Computed values

Zn2VN3 in Cmc21 was studied in r2SCAN, where its wavenumber ν̃ of the most intense IR line equals 727 cm^-1, its IR intensity of the most intense mode equals 2373 km/mol, its total IR intensity equals 8595 km/mol and its maximum polar LO phonon wavenumber equals 872 cm^-1.
triclinic C13H12BF2N3 in P-1 was studied in r2SCAN+rVV10, where its n(C 2p) per atom summed over filled states equals 2.7, its C 2p-band center vs. VBM (occupied states) equals -5.30 eV, its n(H 1s) per atom summed over filled states equals 0.7, its H 1s-band center vs. VBM (occupied states) equals -6.08 eV, its n(B 2p) per atom summed over filled states equals 1.0 and its B 2p-band center vs. VBM (occupied states) equals -7.38 eV.
orthorhombic KCuCrF6 in Pnma was studied in r2SCAN+U, where its net spin moment equals 0.00 μ_B/atom.
Holes in K2MgF4 in I4/mmm was studied in HSE06 with spin–orbit coupling (remark: The holes are so heavy that they may hop rather than move in bands, which the calculation assumes), where its absolute Seebeck coefficient S(T = 900 K) at doping level N = 1e+18 cm⁻³ equals 948 μV K⁻¹, its absolute Seebeck coefficient S(T = 900 K) at doping level N = 1e+19 cm⁻³ equals 750 μV K⁻¹, its absolute Seebeck coefficient S(T = 900 K) at doping level N = 1e+20 cm⁻³ equals 552 μV K⁻¹ and its absolute Seebeck coefficient S(T = 900 K) at doping level N = 1e+21 cm⁻³ equals 356 μV K⁻¹.
Within r2SCAN, Bi12ZnO20 in I23 is found to have an average volume per atom of 15.6 Å3/atom.
Within r2SCAN, LiSnRuO4 in Imma is found to have a free-carrier plasma frequency of 2.42 eV, an RMS Fermi velocity of 3.13 ×10⁵ m/s, a ρλ of 33.0 ×10⁻¹⁶ Ω m², a lowest plasma frequency ωp of 0.54 eV, a maximum plasma frequency of 4.10 eV and a ρλ product along the best axis of 12.0 ×10⁻¹⁶ Ω m².
Within r2SCAN, teepleite (Na2[B(OH)4]Cl) is found to have an electron eff. mass (ab plane) of 0.51 m0 and an electron effective mass me* along the c direction of 0.50 m0.
Within PBEsol+DMFT, Co3PtNi2 in P2/m (+2.25% uniaxial strain along [010], other dimensions held) is found to have a maximum dynamically screened moment of a d shell in the paramagnetic state of 1.205 μB, a largest instantaneous d-shell moment m_inst of 1.749 μB and a quasiparticle mass renormalisation of 2.684.
AlN in F-43m (-1.5% uniaxial strain along [111]) was studied in PBEsol, where its average volume per atom equals 10.4 Å3/atom. In the lab, unstrained AlN (P63mc) shows a volume of 10.43 Å³/atom (diffraction).
monoclinic BiInAl2Se6 in C2/c was studied in r2SCAN+rVV10, where its n(Bi 6s) per atom summed over filled states equals 2.0, its Bi 6s-band center vs. VBM (occupied states) equals -10.15 eV, its n(Bi 6p) per atom summed over filled states equals 2.3, its n(In 5s) per atom summed over filled states equals 1.0, its In 5s-band center vs. VBM (occupied states) equals -6.14 eV and its n(In 5p) per atom summed over filled states equals 1.6.
SrCa2LaNi in P4/mmm was studied in r2SCAN, where its near-Fermi-level density of states (DOS, window half-width ≈ 0.4 eV) equals 0.860 states/eV per atom.
rhombohedral Pb3SiGe4 in R3m was studied in r2SCAN, where its near-Fermi-level density of states (DOS, window half-width ≈ 0.2 eV) equals 0.273 states/eV per atom.
trigonal YInTe2 in P3m1 was studied in HSE06, where its computed minimum direct energy gap equals 2.10 eV, its computed Eg (with SOC) equals 0.83 eV and its computed spin-orbit-corrected direct band-gap energy equals 1.90 eV.
tetragonal Y5RhIn4 in P4/mmm was studied in r2SCAN, where its bulk elastic modulus equals 68 GPa.
Within r2SCAN+DMFT at 600 K with a fixed double counting, tetragonal Fe2Rh3Si in P4/mmm (double counting: fixed, bands: r2scan, kelvin: 600) is found to have a DMFT magnetic-ion character of the band-edge states (lesser of the two edge values, 0 if there is no gap or a broad band defines it) of 0.00 % and a mean persistent Fe moment (DMFT) of 2.70 μB.
Within r2SCAN, Zr2Cr4Si3C3 in C2/c is found to have a ΔHf of -0.43 eV per atom.
zinc-blende GaSb in F-43m was studied in PET-OMAD-S (machine-learned potential), where its bulk elastic modulus equals 48 GPa. In experiments on it, the bulk modulus is 56.3 GPa (zincblende).
Within r2SCAN, La2NiAg in P4/mmm is found to have a volume-normalized absorption cross section of a small nanosphere in water (400–700 nm) of 19 μm²/μm³ and a volume-normalized absorption cross section of a small nanosphere in water (700–1350 nm) of 7.5 μm²/μm³.
Within r2SCAN, orthorhombic LaMn6Ge6 in Immm is found to have a ΔHf of -0.24 eV per atom.
Within PBEsol, alpha-Ga2O3 is found to have a wavenumber of the lowest-lying optical phonon at the Brillouin zone centre (negative if imaginary) of 152.2 cm^-1, a mean high-frequency relative permittivity of 4.439, a directionally averaged long-wavelength refractive index of 2.107 and a birefringence Δn (ne − no) of -0.032. Measurements on it find an electronic permittivity of 3.69 (α, corundum). Measurements on Ga2O3 (R-3c) find a refractive index of 2.01 (film, 269 nm, at 633 nm, spectroscopic ellipsometry).
Within r2SCAN+rVV10, monoclinic Sc4NIBr4 in C2/m is found to have an interband contribution to ε2 at 0.5 eV of 0.32, an interband contribution to ε2 at 0.75 eV of 4.9, an interband contribution to ε2 at 1 eV of 6.4, an interband contribution to ε2 at 1.25 eV of 8.5, an interband contribution to ε2 at 1.5 eV of 4.7 and an interband contribution to ε2 at 2 eV of 7.8.
Within r2SCAN with spin–orbit coupling, triclinic C8H15N3O3S in P-1 is found to have a valence-band spin splitting Δv of 0.00 meV, a coefficient α of the SOC-induced valence-band spin splitting of 0.00 eV Å, a conduction-band spin splitting of 0.00 meV and a CB spin-splitting coefficient α of 0.00 eV Å.
Within r2SCAN, hexagonal LiCu2Sn in P63/mmc is found to have a (ρλ)_max (worst transport axis) of 13.9 ×10⁻¹⁶ Ω m².
tetragonal MgCo2IrC in P4/mmm was studied in r2SCAN, where its color coordinate L* equals 79, its CIELAB a* equals -1, its b* coordinate in CIELAB colour space equals 10 and its C* value in CIELAB color space equals 10.